Rb6Ti7Te14 [P-3]
functional: r2SCAN
remark: the magnetic order is undecided
magnetization M: 0.22 μB per atom

CoMnGe [Pnma, No. 62]
functional: PBEsol
ωp for majority-spin electrons: 2.3 eV
majority-spin electronic density of states N_↑(EF): 0.18 per eV per atom
λep for majority-spin carriers: 0.16
majority-spin transport electron-phonon coupling constant: 0.17
Drude plasma energy ħω_p in the minority-spin channel: 1.4 eV
minority-spin density of states at the Fermi level: 0.36 per eV per atom

MgCaB14 [Imma, No. 74], evaluated at temperature T = 600 K
functional: r2SCAN
cubic anharmonic force as a percentage of the harmonic force at classical thermal displacements: 17
4ph percentage of the scattering rate of heat-carrying modes: 8
percentage contribution of tunneling to thermal conductivity: 8

Al2Ag4TiSc [P4/mmm, No. 123]
functional: PBEsol
intrinsic resistivity at 300 K: 21.0 μΩ cm

TiV2C2 [Immm], (001) surface, ending in half a plane of Ti over C
functional: r2SCAN
azimuthally averaged tensile surface stress: 0.8 N/m

Fm-3m MnSe(100) on F-43m GaAs(100)
functional: r²SCAN+rVV10
W_sep: 1.12 J/m2
minimum interfacial distance: 2.65 Å
interface dipole: -0.474 eV

C3H4BrCdN3S [P21/c, No. 14]
functional: r²SCAN+rVV10
volume: 13.6 Å3/atom
expt.: volume = 14.35 Å³/atom (296 K, diffraction)

Ti2PtCuIn2 [P-6m2]
functional: PBEsol
lowest ω_opt(Γ) (< 0 if imaginary): 67.02 cm⁻¹
phonon contribution to the basal-plane electrical resistivity at 300 K: 95.26 μΩ cm
phonon-induced electrical resistivity in the c direction at 300 K: 18.86 μΩ cm
e-ph coupling constant: 0.543
300 K electron mean free path: 2.756 nm